compound  symmetry  system  functional  remark  ω_max(Γ) [cm^-1]  experiment
KF  Fm-3m  at 6 GPa  DFT-PBEsol  without LO-TO splitting  246  KF (Fm-3m) at ambient pressure: highest zone-centre phonon 185.8 cm⁻¹